Calculations on Hf2ZrC2N in I4mm with WC yield an electronic density of states near the Fermi level (within about 0.2 eV) of 0.204 states/eV per atom.
Calculations on Ba3FeO4 in P63/m with HSE06 hybrid DFT yield a calculated E_gap of 3.21 eV.
With PBE+rVV10L, we obtain for GaAlSb2 in No. 21 a calculated E_gap of 0.00 eV.
Experiment gives TaAs (I41md) a highest zone-centre phonon of 260.9 cm⁻¹ (non-centrosymmetric body-centred tetragonal, single crystal, 300 K, polarized Raman scattering). Calculations on TaAs in No. 109 with DFT (PBEsol) (remark: without LO-TO splitting) yield a maximum zone-center phonon frequency (no LO-TO splitting) of 259 cm-1.